First-principles data

tetragonal Ba<sub>4</sub>CuZn<sub>4</sub> (space group P4<sub>2</sub>/nmc, tetragonal) by r2SCAN+rVV10 -> energy above the convex hull 90 meV per atom, cohesion energy 2.28 eV per atom, DOS at E<sub>F</sub> 0.81 per eV per atom, bare Sommerfeld coefficient 17.19 mJ/(mol K²), D<sub>calc</sub> 5.10 g/cc
orthorhombic VZnHgGa (space group Amm2, orthorhombic) by PBEsol+DMFT -> electronic specific heat coefficient 9.064 mJ/(mol K²)
pyrite-type FeTe2 (space group Pa-3) by PBEsol+DMFT -> electronic specific heat coefficient 1.497 mJ/(mol K²)
orthorhombic Cu<sub>4</sub>O(PO<sub>4</sub>)<sub>2</sub> (space group Pnma, orthorhombic) by DFT-r2SCAN -> constant-volume heat capacity at 50 K 45 J/(mol K), constant-volume heat capacity at 100 K 114 J/(mol K), constant-volume heat capacity at 200 K 206 J/(mol K), constant-volume heat capacity at 298 K 260 J/(mol K), constant-volume heat capacity at 600 K 332 J/(mol K), constant-volume heat capacity at 1000 K 357 J/(mol K)
C54 TiSi2 (space group Fddd), -1.2% uniaxial strain along [001] by PBEsol+DMFT -> electronic specific heat coefficient 2.874 mJ/(mol K²) [measured: unstrained TiSi2 (face-centred orthorhombic, Fddd): Sommerfeld coefficient 3.36 mJ/(mol K²) (single crystal, low-temperature heat capacity)]
tetragonal NiAg<sub>3</sub> (space group P4/nmm, tetragonal), on the lattice of NiPt3 by PBEsol+DMFT -> electronic specific heat coefficient 9.092 mJ/(mol K²)
amorphous Nb<sub>2</sub>O<sub>5</sub>–Ta<sub>2</sub>O<sub>5</sub> (51 mol% Nb<sub>2</sub>O<sub>5</sub>, 49 mol% Ta<sub>2</sub>O<sub>5</sub>) by r2SCAN+rVV10 (remark: a learned potential made the glass) -> vibrational entropy at 300 K 2.39 k_B per atom, zero-point energy (ZPE) 71.8 meV per atom
LiPd3Ga (space group Cmcm) by DFT-r2SCAN -> energy above the convex hull 0.0 meV per atom, cohesion energy 3.95 eV per atom, DOS at E<sub>F</sub> 0.25 per eV per atom, bare Sommerfeld coefficient 2.95 mJ/(mol K²), D<sub>calc</sub> 9.56 g/cc
FePd6Sb (space group P4/mmm) by DFT-r2SCAN -> energy above the convex hull 29 meV per atom, cohesion energy 4.24 eV per atom, DOS at E<sub>F</sub> 0.38 per eV per atom, bare Sommerfeld coefficient 7.20 mJ/(mol K²), D<sub>calc</sub> 11.07 g/cc, ΔE<sub>f</sub> with SOC -0.260 eV per atom
CuZnS2 (space group R3m) by r2SCAN, harmonic, at constant volume -> r2SCAN harmonic phonon heat capacity at 298 K 90.4 J/(mol K)
IrSn4 (space group Ccce) by DFT-r2SCAN -> energy above the convex hull 31 meV per atom, cohesion energy 4.18 eV per atom, DOS at E<sub>F</sub> 0.33 per eV per atom, bare Sommerfeld coefficient 3.95 mJ/(mol K²), D<sub>calc</sub> 9.56 g/cc, ΔE<sub>f</sub> with SOC -0.137 eV per atom [measured: IrSn4 (I41/acd): Sommerfeld coefficient 5.5 mJ/(mol K²) (below 2.5 K, by specific heat, on a single crystal)]
Ta2Pd9Zn (space group P4/mmm) by DFT-r2SCAN -> energy above the convex hull 10 meV per atom, cohesion energy 5.00 eV per atom, DOS at E<sub>F</sub> 0.18 per eV per atom, bare Sommerfeld coefficient 5.2 mJ/(mol K²), D<sub>calc</sub> 12.78 g/cc, ΔE<sub>f</sub> with SOC -0.473 eV per atom
monoclinic NbVB<sub>2</sub> (space group Pm, monoclinic) by PBEsol+DMFT -> electronic specific heat coefficient 3.352 mJ/(mol K²)
orthorhombic RbUTiTe<sub>5</sub> (space group Pmma, orthorhombic) by r2SCAN+rVV10 -> energy above the convex hull 0.0 meV per atom, cohesion energy 4.02 eV per atom, DOS at E<sub>F</sub> 0.30 per eV per atom, bare Sommerfeld coefficient 5.68 mJ/(mol K²), D<sub>calc</sub> 6.40 g/cc, ΔE<sub>f</sub> with SOC -0.987 eV per atom
orthorhombic KHg<sub>2</sub>F<sub>7</sub> (space group Cmmm, orthorhombic) by DFT-r2SCAN -> energy above the convex hull 74 meV per atom, cohesion energy 2.39 eV per atom, DOS at E<sub>F</sub> 0.27 per eV per atom, bare Sommerfeld coefficient 6.3 mJ/(mol K²), D<sub>calc</sub> 5.68 g/cc, ΔE<sub>f</sub> with SOC -1.608 eV per atom
amorphous Si71P18Ge11 oxide by r2SCAN+rVV10 (remark: a learned potential made the glass) -> vibrational entropy at 300 K 1.78 k_B per atom, zero-point energy (ZPE) 103 meV per atom
CaN2 (space group I4/mmm) by DFT-r2SCAN -> energy above the convex hull 0.0 meV per atom, cohesion energy 4.53 eV per atom, DOS at E<sub>F</sub> 0.09 per eV per atom, bare Sommerfeld coefficient 0.63 mJ/(mol K²), D<sub>calc</sub> 2.92 g/cc
TiSi2-type RuAl<sub>2</sub>, at 8 GPa by DFT-PBEsol -> lowest Γ-point phonon frequency excluding acoustic modes (imaginary reported as negative) 144.6 cm⁻¹, directionally averaged linear coefficient of thermal expansion (CTE) at 300 K 6.553 ppm/°C, macroscopic Grüneisen parameter at 300 K 1.585, C<sub>p</sub>(300 K) 63.60 J/(mol K), S_298.15 61.14 J/(mol K) [measured: RuAl2 (orthorhombic TiSi2 type, Fddd) at ambient pressure: heat capacity 62.01 J/(mol K) (ceramic, 300 K, laser flash)]
tetragonal Tl<sub>3</sub>Cu<sub>2</sub>F<sub>7</sub> (space group I4/mmm, tetragonal) by DFT-r2SCAN -> energy above the convex hull 25 meV per atom, cohesion energy 3.57 eV per atom, DOS at E<sub>F</sub> 0.14 per eV per atom, bare Sommerfeld coefficient 4.1 mJ/(mol K²), D<sub>calc</sub> 7.75 g/cc, ΔE<sub>f</sub> with SOC -1.837 eV per atom
Al2SbP (space group I-42d) by r2SCAN+rVV10 -> constant-volume heat capacity at 50 K 20.0 J/(mol K), constant-volume heat capacity at 100 K 43.6 J/(mol K), constant-volume heat capacity at 200 K 74.4 J/(mol K), constant-volume heat capacity at 298 K 86.4 J/(mol K), constant-volume heat capacity at 600 K 96.0 J/(mol K), constant-volume heat capacity at 1000 K 98.4 J/(mol K)
triclinic GaPSe<sub>2</sub>S<sub>2</sub> (space group P1, triclinic) by r2SCAN+rVV10 -> phonon contribution to the entropy (T = 50 K) 24.0 J/(mol K), phonon contribution to the entropy (T = 100 K) 65.4 J/(mol K), phonon contribution to the entropy (T = 200 K) 133.8 J/(mol K), phonon contribution to the entropy (T = 298 K) 183.6 J/(mol K), phonon contribution to the entropy (T = 600 K) 280.8 J/(mol K), phonon contribution to the entropy (T = 1000 K) 355.8 J/(mol K)
tetragonal TaCo<sub>2</sub>Ni (space group I-4m2, tetragonal), (100) surface plane, 5.4 Å film by PBEsol+DMFT -> electronic specific heat coefficient 28.156 mJ/(mol K²)
hexagonal Zr<sub>2</sub>V<sub>3</sub>Ir (space group P6<sub>3</sub>/mmc, hexagonal) by DFT-r2SCAN -> energy above the convex hull 26 meV per atom, cohesion energy 5.87 eV per atom, DOS at E<sub>F</sub> 0.76 per eV per atom, bare Sommerfeld coefficient 10.74 mJ/(mol K²), D<sub>calc</sub> 8.85 g/cc, ΔE<sub>f</sub> with SOC -0.456 eV per atom
monoclinic LaAuSb (space group Cm, monoclinic) by r2SCAN+rVV10 -> energy above the convex hull 71 meV per atom, cohesion energy 4.65 eV per atom, DOS at E<sub>F</sub> 0.40 per eV per atom, bare Sommerfeld coefficient 2.82 mJ/(mol K²), D<sub>calc</sub> 9.35 g/cc, ΔE<sub>f</sub> with SOC -1.055 eV per atom
Nb3Mo2 (space group I4/mmm) by PBEsol+DMFT -> electronic specific heat coefficient 8.230 mJ/(mol K²) [measured: Nb0.6Mo0.4 (alloy, bcc, Im-3m): Sommerfeld coefficient 2.87 mJ/(mol K²)]
orthorhombic CuScZrS<sub>4</sub> (space group Imma, orthorhombic) by DFT-r2SCAN -> constant-volume heat capacity at 50 K 34.3 J/(mol K), constant-volume heat capacity at 100 K 88.2 J/(mol K), constant-volume heat capacity at 200 K 141.4 J/(mol K), constant-volume heat capacity at 298 K 158.2 J/(mol K), constant-volume heat capacity at 600 K 170.1 J/(mol K), constant-volume heat capacity at 1000 K 172.9 J/(mol K)
Co2B (space group I4/mcm), +0.8% biaxial strain in the (001) plane by PBEsol+DMFT -> electronic specific heat coefficient 34.38 mJ/(mol K²) [measured: unstrained Co2B (I4/mcm): Sommerfeld coefficient 13.401 mJ/(mol K²)]
trigonal ThPtAs (space group P3m1, trigonal) by DFT-r2SCAN -> energy above the convex hull 0.0 meV per atom, cohesion energy 6.20 eV per atom, DOS at E<sub>F</sub> 0.61 per eV per atom, bare Sommerfeld coefficient 4.32 mJ/(mol K²), D<sub>calc</sub> 12.76 g/cc, ΔE<sub>f</sub> with SOC -1.358 eV per atom
WMo2O8 (space group P-3m1) by PBEsol+DMFT -> electronic specific heat coefficient 7.92 mJ/(mol K²)
amorphous Si<sub>0.82</sub>B<sub>0.18</sub>O<sub>1.14</sub>N<sub>0.51</sub> by r2SCAN+rVV10 (remark: a learned potential made the glass) -> vibrational entropy at 300 K 1.46 k_B per atom, zero-point energy (ZPE) 111 meV per atom
hcp Ag (space group P63/mmc) by DFT-r2SCAN -> electronic part of the specific heat 0.2 J/(mol K)
YRhZn3 (space group P21/m) by DFT-r2SCAN -> energy above the convex hull 55 meV per atom, cohesion energy 3.31 eV per atom, DOS at E<sub>F</sub> 0.43 per eV per atom, bare Sommerfeld coefficient 5.05 mJ/(mol K²), D<sub>calc</sub> 7.62 g/cc